Simulation summary

r2SCAN meta-GGA predicts that Ti₄GePN₂ (space group P6̄m2, No. 187) has an average volume per atom of 12.5 Å³/atom. r2SCAN meta-GGA predicts that Ag₃CrS₄ (space group Pmn2₁, No. 31) has an average volume per atom of 21.7 Å³/atom. PET-OMat-S (machine-learned potential) predicts that Ti₆Co₅Ir (space group Immm, No. 71) (+1% [010] uniaxial strain) has an average volume per atom of 13.7 Å³/atom. rVV10 gives chlorogermane (space group Cmc2₁, No. 36) ((001) biaxial strain, ε = -2%) an average volume per atom of 15.2 Å³/atom. vdW-DF2 gives FeMoS₄Cl (space group P4/nmm, No. 129) an average volume per atom of 27.0 Å³/atom. r2SCAN+rVV10 gives Sr₆In₂ON (space group Fm3̄m, No. 225) an average volume per atom of 28.4 Å³/atom. r2SCAN meta-GGA gives potassium magnesium hydride (space group Cmcm, No. 63) an average volume per atom of 18.6 Å³/atom. Experimentally, KMgH3 (Pm-3m) has a volume of 13.04 Å³/atom (diffraction). r2SCAN meta-GGA gives Li₃Pm₂SmS₆ (space group C2/m, No. 12) an average volume per atom of 21.7 Å³/atom.